Simulation summary

With r²SCAN+rVV10, we obtain for HgRuBr2F4 [C2/m] a hole effective mass mh* at 8° from [100] of 7.1 m0 and a hole effective mass along b of 7.4 m0.
Calculations on Rb2Cu2PuTe4 [C2/m, #12] with DFT-HSE06 yield a calculated electronic band gap of 0.00 eV.
With BEEF-vdW, we obtain for ordered In0.8Al0.2As [R3m, #160] a volume per atom of 28.8 A^3/atom.
Calculations on Al vacancy in LiAlSi2O6 [C2/c] (in the growth that favours it most) with r²SCAN with HSE06 band edges yield a defect formation energy of the +1 charge state for EF at the valence band edge of 4.79 eV, a defect formation energy of the -2 charge state for EF at the valence band edge of 9.99 eV and a defect formation energy of the -3 charge state for EF at the valence band edge of 13.61 eV.
With DFT-HSE06, we obtain for a (11-20) film of LiYbPb (about 10 Å thick, with Ag for the outermost Li) a calculated electronic band gap of 0.00 eV.
Calculations on Pr2Te4O11 [C2/c] with DFT-r2SCAN yield a lattice parameter a of 12.756 Å, a b of 5.283 Å, a c lattice constant of 16.475 Å and a β of 105.44 deg.
With DFT-r2SCAN, we obtain for an indium atom occupying a silicon lattice site (In_Si) (next to 4 Ir and 1 Si) in La2Ir3RhSi4 [C222, #21] (1 in every 12 substituted) a lattice parameter a of 5.868 Å, a b of 5.869 Å, a c lattice constant of 10.47 Å, an avg. dopant–NN distance (5 neighbors) of 2.654 Å and a volume change per atom of 2.092 %.
With r²SCAN+rVV10, we obtain for C4H9NO3 [P212121, #19] a nearest-neighbour bond length d(H–O) of 0.98 Å, a nearest-neighbour bond length d(H–N) of 1.04 Å, a nearest-neighbour bond length d(C–H) of 1.09 Å and a nearest-neighbour bond length d(C–O) of 1.24 Å.
With DFT-r2SCAN, we obtain for Na2LiIrO4 [P2/m, #10] an EFG tensor eigenvalue Vzz for Li of 0.057 ×10²¹ V/m², a magnitude of CQ(Li) of 0.055 MHz and a highest NQR transition frequency for Li of 0.029 MHz.
With DFT (LDA), we obtain for Hf3Rh6Zn2Ga [Immm, #71] (at 15 GPa) a DOS near EF (about ±0.4 eV) of 0.425 states/eV per atom.
Calculations on InBiSb2S3Te3 [Cm] (Cm order with 100% unlike pairs) with HSE06+D3(BJ) yield a median optical excitation energy of 2.764 eV.
Calculations on ordered Rb2Ge0.5Si0.5Se3 [Cm, #8] with r²SCAN+rVV10 yield a number of 4p electrons per selenium atom in filled states of 4.8 and a DOS-weighted average of E − E_VBM over occupied Se 4p states of -1.50 eV.
With DFT-HSE06, we obtain for SrCd2SnSi [I4mm, #107] a frequency of the lowest Γ-point optical mode (negative values denote imaginary frequencies) of -53.12 cm-1.
With r²SCAN+rVV10, we obtain for Sb2Te2Se(0001) (R-3m) on a BiVO4(010) (C2/c) substrate a W_sep of 0.319 J/m², a minimum interfacial distance of 3.14 Å and a potential step due to the interface dipole of -0.404 eV.
With DFT-r2SCAN, we obtain for V5Fe3 [P4/mmm, #123] a volume-specific absorption cross-section σ_abs/V of a small sphere in H₂O (400–700 nm) of 10 μm²/μm³ and a volume-specific absorption cross-section σ_abs/V of a small sphere in H₂O (700–1350 nm) of 3.8 μm²/μm³.
Calculations on Sc3NTe3 [P21/c] with DFT-r2SCAN yield an EFG tensor eigenvalue Vzz for N of 0.51 ×10²¹ V/m², a ηQ(N) of 0.50, a magnitude of CQ(N) of 0.253 MHz and a highest NQR transition frequency for N of 0.221 MHz.
With Meep, on r²SCAN, we obtain for Mg5Ag4Bi [P4/mmm, #123] an ER of the wire-grid polarizer (WGP) at 193 nm of 3.1 dB and a TM transmittance of the wire-grid polarizer at 193 nm of 20 %.
With r²SCAN+rVV10, we obtain for Ba5ScS6 [C2/m, #12] a L* value of 42, an a* of 0.00, a CIE 1976 b* coordinate of -11 and a CIELAB chroma C* of 11.
Calculations on PdSn4As2 [C2/m, #12] with r²SCAN+rVV10 yield a partial DOS of Pd 4d states at EF per eV and Pd atom of 0.13, a partial DOS of Sn 5s states at EF per eV and Sn atom of 0.056, a partial DOS of Sn 5p states at EF per eV and Sn atom of 0.26, a partial DOS of As 4s states at EF per eV and As atom of 0.014 and a partial DOS of As 4p states at EF per eV and As atom of 0.093.
With DFT-r2SCAN, we obtain for the (10-10) surface of TiVInC [P-3m1] (ending in In (out of TiVIn) over TiV (out of TiVIn) and 2 C) an outward relaxation of surface In atoms relative to the slab center of 0.02 Å.
With r²SCAN+rVV10 with HSE06 band edges, we obtain for a chlorine atom occupying a sulfur lattice site (Cl_S) in Rb2Pt3S4 [Fmmm, #69] an emission bandwidth at 300 K for hole capture by a center of charge 0 of 0.38 eV.
With DFT-r2SCAN, we obtain for Fe5Ni2Ir [I4/mmm] a mean Fe Bader volume of 10.9 Å^3, a mean Ni Bader volume of 12.2 Å^3 and a mean Ir Bader volume of 18.3 Å^3.
With r²SCAN+rVV10 with HSE06 band edges, we obtain for P-4m2 Si3Ge(112) [diamond structure (110)] on F-43m TmNiSb(110) (remark: 4f levels left out) a ΔEv (film relative to the substrate) of -0.0499 eV and a ΔEc (film relative to the substrate) of 0.392 eV.
Calculations on holes in Ca(SCN)2·2H2O [Pnma, #62] with HSE06 + spin-orbit coupling yield a Seebeck coefficient α for a doping density of 1e+18/cm³ at 600 K of 768 μV/K, a Seebeck coefficient α for a doping density of 1e+19/cm³ at 600 K of 570 μV/K, a Seebeck coefficient α for a doping density of 1e+20/cm³ at 600 K of 371 μV/K and a Seebeck coefficient α for a doping density of 1e+21/cm³ at 600 K of 173 μV/K.
With HSE06 + spin-orbit coupling, we obtain for electrons in cubic TiS2 [Fd-3m, #227] a (PF/τ)_max (600 K, abs(S) ≥ 100 μV/K) of 11 ×10¹⁰ W/(m K² s) and a (PF/τ)_max (900 K, abs(S) ≥ 100 μV/K) of 23 ×10¹⁰ W/(m K² s).
Calculations on As2Se3 [C2/m, #12] (+3% uniaxial deformation along [100]) with HSE06+D3(BJ) yield a volume per atom of 22.8 A^3/atom. Experimentally, unstrained As2Se3 (C2/m) has a volume of 23.13 Å³/atom (diffraction).
Calculations on CaLa2VO6 [P21/c, #14] with r²SCAN+U yield a phonon cutoff frequency of 680 cm-1, a ⟨ωph⟩ of 308 cm-1, a Debye temperature from the mean phonon frequency of 590 K, a width of the widest forbidden frequency range between phonon bands of 20 cm-1, a zero-point vibrational energy of 57.2 meV per atom and a heat capacity per unit mass at constant volume and 298 K of 0.437 kJ/(kg K).
Calculations on a (001)-oriented surface of V2Pt [Fmmm, #69] (t_film = 11.7 Å) with DFT (LDA) (remark: doubtful: it includes the strain energy of another functional's geometry) yield a surface energy γ of 3.62 J/m².
Calculations on ordered GaSe1.75S0.25 [P1, #1] with DFT-PBEsol yield a harmonic average of the effective mass of holes over crystal directions of 2.200 m0, a VRH shear modulus G of 17.54 GPa, a polycrystalline Young's modulus (Hill) of 42.46 GPa, a maximum phonon frequency at Γ (simulation cell) of 364.1 cm-1, a mixing enthalpy with respect to P1 GaSe2 and P1 GaS2 of 0.143 meV per atom and a ν_VRH of 0.210.
With DFT-r2SCAN, we obtain for V4Ru5Ge [P4/mmm, #123] a number of 3d electrons per vanadium atom in filled states of 3.8, a vanadium 3d band centre (filled states only, Fermi level at zero) of -2.71 eV, a number of 4d electrons per ruthenium atom in filled states of 7.4, a ruthenium 4d band centre (filled states only, Fermi level at zero) of -3.49 eV, a number of 4s electrons per germanium atom in filled states of 1.3 and a germanium 4s band centre (filled states only, Fermi level at zero) of -10.47 eV.
Calculations on Ca2ZnWN4 [Pmn21, #31] with DFT-r2SCAN yield a slope of Eg versus pressure of 24.9 meV/GPa, a calculated band-gap deformation potential dE_g/d ln V of -2.63 eV, a calculated dE_g^dir/d ln V of -2.89 eV and a bulk modulus under hydrostatic loading of 106 GPa.
With DFT-r2SCAN, we obtain for Cu2MnGaSe4 [I-4, #82] (remark: without LO-TO splitting) a highest optical phonon frequency at Γ of 238 cm-1.